- HfNbC₂ (R-3m, No. 166): DFT (r2SCAN) (remark: metallic, and in good metals electrons carry most of the heat) electron thermal conductivity ke at 300 K (WF law) 34 W/(m·K), bulk/shear modulus ratio 1.35, longitudinal sound velocity vL 7.33 km s⁻¹, transverse elastic wave velocity vt 4.48 km s⁻¹, average acoustic velocity 4.94 km s⁻¹, Debye temp. 646 K, κph,min 1.7 W/(m·K)
- InTa(PO₄)₂(SO₄) (Cc, No. 9), Hᵢ, Δμ at the growth limit of lowest defect ΔHf: r²SCAN with HSE06 band edges defect formation energy E^f for a mid-gap Fermi level 0.08 eV
- amorphous Zr1O1.45N0.36 on GaN: DFT (r2SCAN) (remark: a learned potential made the glass) ρ (insulator) 5.311 g/cm3, insulator's high-frequency relative permittivity ε∞ 5.245
- CsMg6Al5Te14 (P1): GW (G0W0 from r²SCAN) computed bandgap 3.6 eV
- Mg₃La/ZnO (10-10) stack: r²SCAN with HSE06 band edges (remark: this method failed its lab check) n-SBH -0.35 eV, p-SBH 2.85 eV
- Cd₂TeSe (I-42d, No. 122), N_Se, Δμ at the growth limit of lowest defect ΔHf: r²SCAN+rVV10 with HSE06 band edges defect formation energy E^f for a mid-gap Fermi level 2.79 eV
- L10 FePt (P4/mmm), +2% uniaxial strain along [100]: DFT (PBEsol) electronic density of states near the Fermi level (within about 0.2 eV) 0.666 states/eV per atom, Fermi velocity averaged over the Fermi surface 4.980 10⁵ m/s, DOS spin polarization near EF -38.11 %, largest atomic spin magnetic moment 2.922 Bohr magnetons, energy difference ΔE with respect to the unstrained lattice 5.772 meV/atom, uniaxial stress (+ tensile, − compressive) 6.043 GPa; vs lab value: FePt (P4/mmm): ordered moment = 2.8 μB (for Fe, by neutron diffraction, on a bulk sample)
- Sc₄C₂S (R-3m, No. 166): r²SCAN+rVV10 bulk modulus B0 101 GPa
- Ba₈Bi₄OF₂ (I4/mmm, No. 139), valence-band holes: HSE06 + spin-orbit coupling Seebeck coefficient (1e+18 cm⁻³ doping, 300 K) 338 μV/K, Seebeck coefficient (1e+19 cm⁻³ doping, 300 K) 161 μV/K, Seebeck coefficient (1e+20 cm⁻³ doping, 300 K) 49 μV/K
- C₂₀H₁₀Br₈O₄ (P-1, No. 2): HSE06+D3(BJ) (remark: doubtful) me* 2.05 mₑ
- Zr2TiN2 (C2/m): DFT (r2SCAN) net magnetic moment μ 0.0 μB/atom
- CuFeRh₂O₅ (P-6m2, No. 187): r²SCAN+U (remark: the magnetic order is undecided) net magnetic moment μ 0.2 μB/atom
- Al4N2PAs (Amm2): r²SCAN+rVV10 electronic density of states near the Fermi level (within about 0.4 eV) 0.101 states/eV per atom
- MoSe₂/ZrSe₂ vdW heterojunction: r²SCAN+rVV10 binding energy between the layers 15.6 meV/Å², interface spacing 3.49 Å, interface dipole energy -0.0770 eV
- Cs₂AgFe₃F₁₂ (P-1, No. 2): r²SCAN+U me* 9.30 mₑ
- La₁₂Co₆In (Im-3, No. 204): DFT (r2SCAN) saturation magnetization 0.015 T, spin polarization ratio at the Fermi level -6 %